At the r2SCAN+D3(BJ) level, K2S (Fm-3m) (at 4 GPa) shows a cell volume per atom of 28.6 Å³/atom. Experiment gives K2S (Fm-3m) at ambient pressure a volume of 33.65 Å³/atom (diffraction).

At the r2SCAN0 level, Rb2LiAlF6 (P4/mmm) shows a cell volume per atom of 13.6 Å³/atom.